Computed values

PET-MAD-S 1.6 (machine-learned potential) predicts that Ag2PbSiS2Se2 in C2 has an E_form of -0.49 eV per atom. DFT-r2SCAN gives tetragonal MgTiNi2Sb2 in I-42d, tetragonal an E_form of -0.62 eV per atom. DFT-r2SCAN gives tetragonal TaMn2Al5 in I4/mmm, tetragonal an E_form of -0.31 eV per atom. DFT-HSE06 gives tetragonal AgCuZnGeTe4 in I-4, tetragonal (remark: doubtful: it includes the strain energy of another functional's geometry) an E_form of -0.27 eV per atom. rVV10 predicts that V4AuSnC2 in P-6m2 has an E_form of -0.31 eV per atom. rev-vdW-DF2 predicts that Heusler Co2MnSi in Fm-3m, cubic has an E_form of -0.42 eV per atom. When it is measured, the formation enthalpy is -169 kJ/mol, or -0.439 eV per atom (at 298 K, by direct synthesis calorimetry). DFT-r2SCAN gives rhombohedral SiO2 (silica) in R-3c, rhombohedral an E_form of -2.91 eV per atom. In experiments on SiO2 (P3121), the formation enthalpy is -910.9 kJ/mol (298 K, Kubaschewski thermochemical tables). DFT (LDA) gives orthorhombic KLi2As in Pmmn, orthorhombic an E_form of -0.63 eV per atom. DFT-r2SCAN gives monoclinic Ti6AlSn in P21/m, monoclinic an E_form of -0.31 eV per atom. DFT-r2SCAN predicts that Y7Ir16AsO48 in Cm has an E_form of -1.55 eV per atom. DFT-HSE06 predicts that orthorhombic InAlGa2Sb4 in Amm2, orthorhombic has an E_form of -0.24 eV per atom. OFR2 predicts that orthorhombic MoPtCo in Cmmm, orthorhombic (remark: doubtful: it includes the strain energy of another functional's geometry) has an E_form of -0.07 eV per atom. DFT-PBEsol predicts that tetragonal LaRu2SiP in I4mm, tetragonal has an E_form of -1.03 eV per atom. r2SCAN+U gives tetragonal Na2CaCoO4 in I-4, tetragonal an E_form of -1.81 eV per atom. DFT-r2SCAN predicts that tetragonal PdAuSn4 in P4/mmm, tetragonal has an E_form of -0.19 eV per atom. DFT-r2SCAN predicts that rhombohedral Cs2RuTe3O12 in R-3m, rhombohedral has an E_form of -1.33 eV per atom.